Simulation summary

In the lab, PdSn4 (Ccce) shows a bulk modulus of 89 GPa (powder). r2SCAN meta-GGA gives PdSn4 in Ccce, orthorhombic a bulk modulus of 65 GPa.